Calculated properties

1. tetragonal Bi2MoO6 [I-42m]: r2SCAN V/N 15.6 A^3/atom [measured: Bi2MoO6 (Pca21): volume = 13.59 Å³/atom (diffraction)]
2. tetragonal TmCo2Si2 [I4/mmm]: r2SCAN (remark: 4f levels left out) calculated bandgap energy 0.00 eV
3. orthorhombic Si4GeSn3 [Pmm2], biaxial ε_∥ = +0.8%, (010) plane: HSE06 lowest q = 0 optical phonon frequency ν_opt (minus sign if imaginary) 70.62 cm^-1
4. LiBiS2 [R-3m]: r2SCAN V/N 21.5 A^3/atom
5. CuAu-ordered CuInS2 [P-4m2]: r2SCAN electron effective mass 0.10 mₑ [measured: CuInS2 (I-42d): electron mass = 0.16 m_e]
6. SrCaAg2Cl6 [R3]: r²SCAN+rVV10 electron effective mass in the ab plane 0.44 mₑ, m_e* along c 0.42 mₑ
7. Hf5Sn3Se [P63/mcm]: r2SCAN small-sphere absorption in water over the 400–700 nm range 13 μm²/μm³, small-sphere absorption in water over the 700–1350 nm range 5.4 μm²/μm³
8. rhombohedral TlScF6 [R-3]: HSE06+BSE lowest direct exciton binding energy 1.868 eV, lowest dipole-allowed exciton energy 4.501 eV, index of refraction at 589 nm (excitons included) 1.684